DFT results

Q: What does r2SCAN give for Al1 Nd1 Pt1 [Pnma, No. 62]?
A: The N(E$_F$) is 0.59 per eV per atom.

Task: estimate the r²SCAN+rVV10 result for a sheet of Ni2PTe2 [P63/mmc] (3 layers).
Answer: cleavage energy 0.39 J m-2

Task: estimate the BLYP result for H1 I3 O9 Sr1 [P2$_1$/c, No. 14] (remark: it relaxed far from the starting structure).
Answer: formation energy per atom -0.78 eV/atom

Task: estimate the r²SCAN+rVV10 result for C$_7$H$_8$ClNO$_2$ [P2$_1$/c, No. 14].
Answer: m$_e$* (DOS) 3.0 m0, N$_c$ at room temperature 1.3e+20 cm^-3, gap to the next-higher conduction band 0.00 eV, m$_h$* 8.4 m0, effective hole mass for density of states calculations 9.3 m0 and VB effective density of states at room temperature 7.1e+20 cm^-3

Q: What does r²SCAN+rVV10 give for C$_6$H$_9$ClN$_2$ [P$\bar{1}$, No. 2]?
A: The energy above the convex hull is 248 meV atom⁻¹, the cohesive energy is 4.45 eV/atom and the volumetric mass density is 1.43 g/cm^3.

Q: What does r2SCAN give for La4 Pd2 Sn5 [C2/m, No. 12]?
A: The palladium electric field gradient (V$_{zz}$) is 4.03 ×10²¹ V/m², the electric field gradient asymmetry η at the palladium nucleus is 0.55, the Pd NQCC (absolute value) is 64.4 MHz and the highest pure quadrupole resonance frequency of palladium is 18.3 MHz.

Task: estimate the HSE06+BSE result for TlMnF3 [Pm-3m] (+2% uniaxial strain along [001]).
Answer: binding energy of the lowest Q = 0 exciton 0.902 eV and n(589 nm) with excitonic effects 1.783

Task: estimate the r2SCAN result for La5 Sn3 [I4/mcm, No. 140].
Answer: Curie point 326 K, magnetic transition temperature from mean-field theory (MFT) 770 K, Curie-Weiss temperature θ$_{CW}$ 574 K and bandwidth of the spin-wave dispersion 1090 meV

Q: What does r2SCAN give for Ca2 Rh1 [C2/m, No. 12]?
A: The number of electrons in occupied 4d states per Rh atom is 9.0 and the barycentre of the filled part of the Rh 4d band referenced to the Fermi energy is -1.69 eV.

Task: estimate the r²SCAN+SOC result for InGa3P2Sb2 [C2] (remark: doubtful: it includes the strain energy of another functional's geometry).
Answer: formation energy per atom -0.32 eV/atom

Q: What does r²SCAN+rVV10 give for At2 Te2 Th1 [C2/m, No. 12]?
A: The first-neighbor distance r(Te–Te) is 2.74 Å, the minimum thorium–tellurium bond distance d$_{min}$ is 3.20 Å and the minimum thorium–astatine bond distance d$_{min}$ is 3.25 Å.

Q: What does r2SCAN give for MgAlB14 [Imma] (at 600 K)?
A: The median mean free path Λ of thermal energy carriers is 7.9 nm, the median group speed of heat-conducting phonon modes is 5.3 km s⁻¹ and the κ-weighted median phonon relaxation time is 1.5 ps.

Task: estimate the r²SCAN+rVV10 result for La4ScTe5 [R-3m].
Answer: volumetric mass density 6.45 g/cm^3, signed distance to the hull of all other phases (positive above) 29 meV atom⁻¹, cohesive energy 5.08 eV/atom and total DOS at the Fermi energy 0.69 per eV per atom

Q: What does r2SCAN give for Ca3Ga2N4 [C2/c]?
A: The conduction-band Fröhlich electron–phonon coupling constant is 0.972, the electron polaron stabilization energy is 61 meV, the electron polaron mass is 0.33 m0, the hole Fröhlich coupling constant is 1.64, the binding energy E$_{pol}$ of a hole polaron is 107 meV and the hole polaron effective mass is 1.1 m0.

Q: What does r²SCAN+U give for CuAl2O4 [I41/amd]?
A: The volume is 9.3 Å^3/atom.
Measurements on CuAl2O4 (Fd-3m) find a volume of 9.40 Å³/atom (diffraction).

Task: estimate the r2SCAN result for Fe12 P7 Yb2 [P$\bar{6}$, No. 174].
Answer: formation energy per atom -0.54 eV/atom

Task: estimate the r²SCAN+rVV10 result for C$_6$H$_8$CuN$_6$O$_8$ [P2$_1$/c, No. 14].
Answer: mean Cu Bader volume 9.4 Å^3, mean C Bader volume 6.7 Å^3, mean O Bader volume 13.8 Å^3, mean N Bader volume 12.3 Å^3 and mean H Bader volume 2.7 Å^3

Task: estimate the GFN1-xTB (tight binding) result for Ge1 Si1 Sn1 [Cm, No. 8].
Answer: maximum zone-centre vibrational frequency of the computational cell 443.1 cm-1 and formation energy referenced to the Imma phases of Ge$_2$Si and Sn$_2$Si -145.3 meV atom⁻¹

Q: What does r2SCAN give for hcp Co [P63/mmc] (at 300 K) (remark: metallic, and in good metals electrons carry most of the heat; the lattice part leaves out scattering by electrons, so may be too high)?
A: The lattice thermal conductivity κ$_L$ is 23 W/(m K), the lattice thermal conductivity κ$_l$ in the absence of isotopic disorder is 23 W/(m K), the κ$_{lat}$ (grain size 100 nm) is 19 W/(m K), the phonon thermal diffusivity is 6.5 mm²/s, the constant-volume heat capacity is 3.61 MJ/(m³ K) and the C$_v$-weighted anharmonic phonon linewidth as % of frequency is 1.2.
As measured, it has a thermal conductivity of 100 W/(m K) (hcp).

Task: estimate the r²SCAN+U+rVV10 result for Cl3 F1 Fe2 [C2/m, No. 12].
Answer: net magnetic moment μ 0.00 μB per atom

Task: estimate the r2SCAN result for Pd4Au4Bi [I4/mmm].
Answer: C$_{abs}$/V of a small sphere in water (400–700 nm) 18 μm²/μm³ and C$_{abs}$/V of a small sphere in water (700–1350 nm) 4.2 μm²/μm³

Task: estimate the HSE06 result for Ir2PdSi2 [P4/mbm] (on the lattice of Co2PdSi2).
Answer: calculated band-gap energy 0.00 eV

Q: What does r2SCAN give for green phase BaSm$_2$CuO$_5$ (remark: in its own antiferromagnetic order; 4f moments left out)?
A: The net magnetic moment μ is 0.00 μB per atom.

Q: What does r2SCAN give for LaPt3Ge [P4mm]?
A: The number of electrons in occupied 5d states per La atom is 2.0, the barycentre of the filled part of the La 5d band referenced to the Fermi energy is -3.36 eV, the number of electrons in occupied 4f states per La atom is 0.2, the barycentre of the filled part of the La 4f band referenced to the Fermi energy is -2.48 eV, the number of electrons in occupied 5d states per Pt atom is 9.0 and the barycentre of the filled part of the Pt 5d band referenced to the Fermi energy is -3.60 eV.